When UNaBr5 (space group C2/c) is calculated with HSE06, the calculated direct band gap is 3.20 eV.
We ran rVV10 on α-stannous selenide and found that its calculated lowest direct band-gap energy E_dir is 0.803 eV. Experiment gives it a smallest direct gap of 1.05 eV (orthorhombic layered Pmcn, 300 K, polarised white-light reflection/transmission).